Computed values

compound & space group & case & functional & remark & result & experiment \\
\hline
LiScGeS3 & P21/m & - & r²SCAN+rVV10 & - & EFG V$_{zz}$ (Li) 0.038 ×10²¹ V/m²; asymmetry parameter of the electric field gradient at Li 0.01; modulus of the lithium nuclear quadrupole coupling e²Qq/h 0.036 MHz; highest ν$_{NQR}$(Li) 0.018 MHz; EFG V$_{zz}$ (Sc) -0.38 ×10²¹ V/m²; asymmetry parameter of the electric field gradient at Sc 0.13 & - \\
MgScInS$_4$ & Imma & - & r2SCAN meta-GGA & - & bulk modulus B$_0$ 76 GPa & - \\
perovskite GdInO$_3$ & - & - & r2SCAN meta-GGA & - & band gap pressure coefficient 41.2 meV/GPa; calculated derivative of the band gap with respect to ln V -6.63 eV; calculated logarithmic volume derivative of the minimum direct bandgap -6.63 eV; relative change in magnetic moment per unit volumetric strain, (dM/M)/(dV/V) 0.02; B 161 GPa & - \\
Tl$_2$MnHf$_2$Se$_6$ & C2/m & - & r²SCAN+rVV10 shifted to the HSE06 gap & - & calculated onset–gap separation (E$_{onset}$ − E$_{gap}$) 0.33 eV; direct-transition absorption onset at α = 10 × 10⁴ cm⁻¹ 2.21 eV; α at 589 nm (direct transitions only) 6.8 per μm; photovoltaic efficiency limit of a 0.5 μm film from direct optical transitions 21.5 % & - \\
Na$_2$Li$_2$ZrS$_2$O$_2$ & C2/m & - & r2SCAN meta-GGA & - & atomic volume 14.9 Å³/atom & - \\
TiTa$_5$ & P2$_1$/m & - & HISS & - & calculated E$_{gap}$ 0.00 eV & - \\
In$_6$WO$_{12}$ & R$\bar{3}$ & tin substitutional on indium, in the growth that favours it most & r²SCAN with HSE06 band edges & further charges may be stable & formation energy E$_f$ of the defect with charge +1 for a Fermi level at the top of the valence band -2.92 eV; formation energy E$_f$ of the defect with charge 0 for a Fermi level at the top of the valence band 0.54 eV; formation energy E$_f$ of the defect with charge -1 for a Fermi level at the top of the valence band 5.05 eV & - \\
MgCd$_2$Se$_2$S & Cmc2$_1$ & selenium-site vacancy, in the growth that favours it most & r²SCAN+rVV10 with HSE06 band edges & - & formation energy E$_f$ of the defect with charge +2 for a Fermi level at the top of the valence band -0.77 eV; formation energy E$_f$ of the defect with charge 0 for a Fermi level at the top of the valence band 1.60 eV; formation energy E$_f$ of the defect with charge -1 for a Fermi level at the top of the valence band 4.41 eV; formation energy E$_f$ of the defect with charge -2 for a Fermi level at the top of the valence band 7.30 eV & - \\
Ga2AlCrO6 & R3 & at 300 K & r²SCAN+U & - & third- to second-order force ratio F$_3$/F$_2$ in percent at classical thermal displacements 13; 100 × τ$_{4ph}$⁻¹/τ$_{total}$⁻¹ for heat-carrying modes 4; percentage of lattice thermal conductivity from wave-like tunnelling 2 & - \\
SrLa$_4$Mg$_5$ & P4/mmm & - & r2SCAN meta-GGA & - & volume magnetization μ$_{0M}$ 0.007 T; spin polarization of the density of states at the Fermi level 21 % & - \\
HfFeIrIn & F-43m & - & r2SCAN meta-GGA & - & net magnetic moment μ 0.00 μB per atom & - \\
LiAgRhF$_5$ & C2/c & - & r²SCAN shifted to the HSE06 gap & - & refractive index along a* (λ = 589 nm) 1.69; n$_b$(589 nm) 1.70; c-axis refractive index at 589 nm 1.78 & - \\
MgZn4Se5 & Pmn21 & ion: Mn2+ & r²SCAN+U, scaled to measurement & - & photoluminescence (PL) emission energy of divalent manganese from r2SCAN with a Hubbard U correction 1.74 eV & - \\
NbAl & Pnma & - & rSCAN & - & DOS within ~0.4 eV of E$_F$ 0.523 states/eV per atom & - \\
Nb6PtC4 & Cmcm & - & r2SCAN meta-GGA & - & atomic volume 13.2 Å³/atom & - \\
Cd$_2$Sn$_2$Sb$_3$As & C2 & electron transport & HSE06+SOC & - & maximum PF/τ at 300 K 0.76 ×10¹⁰ W/(m K² s); maximum PF/τ at 600 K 4.6 ×10¹⁰ W/(m K² s); maximum PF/τ at 900 K 13 ×10¹⁰ W/(m K² s) & - \\
In$_3$NAs$_2$ & P3m1 & - & v2-sregTM & - & DOS within ~0.2 eV of E$_F$ 0.123 states/eV per atom & - \\
AlAsS$_3$ & C2/m & hole-type charge carriers & r²SCAN+SOC & The undoped crystal's own electrons and holes change the coefficient by 10 μV/K or more up to 10¹⁸ per cm³ at 900 K, and the second set's often at heavier doping and lower temperature too. Those values hang on the gap, and on giving electrons and holes the same relaxation time. r2SCAN usually makes a gap too narrow. HSE06 gives these bands a gap of 1.98 eV & S (600 K, doping 1e+18 cm⁻³) 711 μV K⁻¹; S (600 K, doping 1e+19 cm⁻³) 513 μV K⁻¹; S (600 K, doping 1e+20 cm⁻³) 314 μV K⁻¹; S (600 K, doping 1e+21 cm⁻³) 117 μV K⁻¹ & - \\
AgCO3 & C2/c & - & HSE06 hybrid DFT & - & calculated smallest valence-to-conduction band separation at the same k-point 1.88 eV & - \\
CuZnGa2 & P21/m & - & r2SCAN meta-GGA & - & formation enthalpy 0.01 eV/atom & - \\
Rb$_2$Cu$_2$NpTe$_4$ & C2/m & - & r²SCAN+rVV10 & - & EFG V$_{zz}$ (Rb) -2.26 ×10²¹ V/m²; asymmetry parameter of the electric field gradient at Rb 0.04; modulus of the rubidium nuclear quadrupole coupling e²Qq/h 7.29 MHz; highest ν$_{NQR}$(Rb) 3.65 MHz; EFG V$_{zz}$ (Cu) -1.21 ×10²¹ V/m²; asymmetry parameter of the electric field gradient at Cu 0.69 & - \\
CrAuS₄ & P2/m & at a temperature of 600 K & r2SCAN meta-GGA & - & third- to second-order force ratio F$_3$/F$_2$ in percent at classical thermal displacements 23; 100 × τ$_{4ph}$⁻¹/τ$_{total}$⁻¹ for heat-carrying modes 9; percentage of lattice thermal conductivity from wave-like tunnelling 1 & - \\
Cr$_2$Ni$_9$Sb & P4/mmm & - & r2SCAN meta-GGA & - & interband contribution to ε$_2$ at 0.5 eV 94; interband contribution to ε$_2$ at 0.75 eV 56; interband contribution to ε$_2$ at 1 eV 44; interband contribution to ε$_2$ at 1.25 eV 40; interband contribution to ε$_2$ at 1.5 eV 46; interband contribution to ε$_2$ at 2 eV 27 & - \\
Tl$_3$CuNb$_2$Se$_{12}$ & P2$_1$/c & - & MS2 & - & atomic volume 27.0 Å³/atom & volume = 26.09 Å³/atom (175 K, diffraction) \\